| Compound | Symmetry | Case | Functional | Remark | Result | experimental value |
|---|---|---|---|---|---|---|
| SrPd₂As₂ | I4/mmm | - | OFR2 | - | average DOS within approximately ±0.2 eV of the Fermi level 0.392 states/eV per atom | - |
| K₃NbTe₄ | I4̄3m | - | r²SCAN+rVV10 | - | atomic volume 37.8 Å^3/atom | - |
| BaCoZnP | P4/nmm | - | HSE06 | - | largest absolute integrated magnetization in any Co atomic sphere 0.82 Bohr magnetons | - |
| Mg6AgSn | P4/mmm | - | r²SCAN | - | unscreened Drude plasma frequency ħω_p 6.64 eV; smallest principal Drude plasma energy ħω_p 6.50 eV; lowest volume plasmon energy Ep 11.38 eV; −ε1/ε2 at 633 nm 1.2; absorptance averaged over the solar spectrum in the opaque limit 21 %; luminous transmittance of a 10 nm thick film 18 % | - |
| B4 MgO | - | T = 600 K | r²SCAN | - | median phonon mean free path for heat conduction 24 nm; κ-weighted median phonon speed 5.0 km s⁻¹; median relaxation time of heat-carrying phonons 4.2 ps | - |
| La2Pt4SnGe3 | P-4m2 | - | r²SCAN | - | Pt–Ge nearest-neighbor distance 2.47 Å; Pt–Sn nearest-neighbor distance 2.63 Å; La–Pt nearest-neighbor distance 3.34 Å | - |
| TiCd | P4/nmm | - | r²SCAN | - | n(Ti 3d) per atom summed over filled states 3.0; band center ε_3d − EF of occupied Ti states -1.20 eV; n(Cd 4d) per atom summed over filled states 10; band center ε_4d − EF of occupied Cd states -9.30 eV | - |
| Al₃PSb₂ | I4̄m2 | +1% (110) biaxial strain | r²SCAN | - | relative change in the (110) interplanar spacing -0.950 % | - |
| V₅Mo₂ | I4/mmm | - | PET-OMat-S (machine-learned potential) | - | elastic stiffness c44 13.48 GPa; Hill-averaged Poisson ratio 0.418; speed of sound (longitudinal, polycrystalline) 5.628 km s⁻¹; S-wave velocity of the polycrystalline material 2.108 km s⁻¹; θD from the mean sound velocity 294.8 K | - |
| orthorhombic SrSnO3 | Pnma | Sr on Sn's site | HSE06 | further charges may be stable | E(0/1-) - E_VBM 0.71 eV; E_CBM - E(0/1-) 2.82 eV; E(1-/2-) - E_VBM 1.14 eV; E_CBM - E(1-/2-) 2.40 eV | - |
| CeGa₂Al₂ | I4/mmm | - | r²SCAN | - | ΔHf -0.51 eV/atom | - |
| Ti₄Pd₂Zn | R3̄m | - | r²SCAN | - | n(Ti 3d) per atom summed over filled states 3.0; band center ε_3d − EF of occupied Ti states -1.46 eV; n(Pd 4d) per atom summed over filled states 9.2; band center ε_4d − EF of occupied Pd states -3.94 eV; n(Zn 3d) per atom summed over filled states 10; band center ε_3d − EF of occupied Zn states -7.24 eV | - |
| Mg₂CaBN₃ | P6₃/mmc | -0.5% (0001) biaxial strain | MACE-MPA-0 (machine-learned potential) | without LO-TO splitting | highest phonon wavenumber at q = 0 (without LO–TO splitting) 1780 cm^-1 | - |
| ZnIn₂SnO₆ | R3 | - | r²SCAN | - | calculated density 7.02 g cm⁻³; formation energy with respect to competing phases 40 meV per atom; cohesive energy Ec 4.43 eV/atom | - |
| NbMnNiPt | Pmmm | - | r²SCAN | - | rigidity modulus 105 GPa; modulus of elasticity 266 GPa; Poisson coefficient 0.27; calculated density 11.9 g cm⁻³; hydrostatic bulk modulus 191 GPa; universal anisotropy 0.66 | - |
| WNi₂ | - | (110)-oriented film, ~11 Å thick ({111} of the parent cubic lattice) | AM05 | - | average DOS within approximately ±0.2 eV of the Fermi level 0.737 states/eV per atom | - |
| Ca₃PuTi₄O₁₂ | Pm | - | r²SCAN+U | - | Ti–O nearest-neighbor distance 1.94 Å; Ca–O nearest-neighbor distance 2.34 Å; Pu–O nearest-neighbor distance 2.37 Å | - |
| CdGaAlSSe₃ | P1 | - | r²SCAN | - | static dielectric constant κ 8.8 | - |
| Zn₄SeS₃ | R3m | T = 600 K | r²SCAN | - | a-axis lattice thermal conductivity 8.2 W/(m K); lattice contribution to the b-axis thermal conductivity 8.2 W/(m K); c-axis lattice thermal conductivity 7.5 W/(m K) | - |
| UO₃ | Pm3̄m | - | r²SCAN+U | - | atomic volume 17.8 Å^3/atom | volume = 18.06 Å³/atom (diffraction) |
| Si₃As₄ | C2/m | - | HSE06 | - | theoretical direct gap Eg^dir 1.44 eV | - |
| henmilite (Ca₂Cu[B(OH)₄]₂(OH)₄) | - | - | r²SCAN | - | m*_DOS (electrons) 22 mₑ; conduction band effective density of states Nc at 300 K 2.6e+21 per cm³; spacing of the two lowest conduction bands in the spin channel of the CBM 1.87 eV; hole DOS mass mdh 20 mₑ; effective density of states in the valence band at 300 K 2.2e+21 per cm³; energy offset ΔE to the next same-spin valence band 0.88 eV | - |
| Y₂ScZn | Imm2 | - | r²SCAN | metallic, and in good metals electrons carry most of the heat | ratio of bulk modulus to shear modulus 1.49; longitudinal wave velocity 4.65 km s⁻¹; transverse speed of sound 2.77 km s⁻¹; average elastic wave velocity vm 3.07 km s⁻¹; Debye temperature (ΘD) 309 K; minimum lattice contribution to the thermal conductivity 0.65 W/(m K) | - |
| Pd(111) bonded to MoC(101̄0) (tungsten carbide type) | - | - | r²SCAN+rVV10 | - | reversible work per unit area to separate the interface into two free surfaces 4.57 J/m²; Wad (capped at 2γ_metal) 3.78 J/m²; equilibrium wetting angle θeq 0 deg; interfacial separation 1.72 Å | - |